Computed values

Compound; Space group; Case; Functional; Volume [Å³/atom]; measured
PtHfSe2S2; P2/m; -; r2SCAN+D4; 22.7; -
LaAsO4; I4_1/amd; -; r²SCAN; 15.0; -
zincite (ZnO); -; +1.2% biaxial strain in the (0001) plane; Tersoff (force field); 11.9; unstrained ZnO (P63mc): volume = 11.90 Å³/atom (298 K, diffraction)
potassium copper iron oxide (KCuFe2O4); C2/m; -; r²SCAN; 15.9; -
Nb; Im-3m; at 2 GPa; PET-OMAD-S (machine-learned potential); 17.3; Nb (Im-3m) at ambient pressure: volume = 17.98 Å³/atom (diffraction)
RbPbLuF6; P1; no spin; GGA-PBE; 16.2; -
VGeSi; I4mm; -; GGA-PBEsol; 13.4; -
zinc-blende CdTe; -; +2% biaxial strain in the (001) plane; GGA-PBEsol; 34.6; unstrained CdTe (F-43m): volume = 34.01 Å³/atom (diffraction)
niobium sulfide (NbS4); C2/m; no spin; HSEsol; 25.2; -
ordered Ge0.25Si0.75; Fmm2; +2% uniaxial strain along [100]; PET-OMat-S (machine-learned potential); 22.6; -
α-B; R-3m; -; GGA-PBEsol; 7.2; volume = 7.32 Å³/atom (diffraction)
Pt3PdGeSi3; Pm; -2% uniaxial strain along [100]; LDA; 14.8; -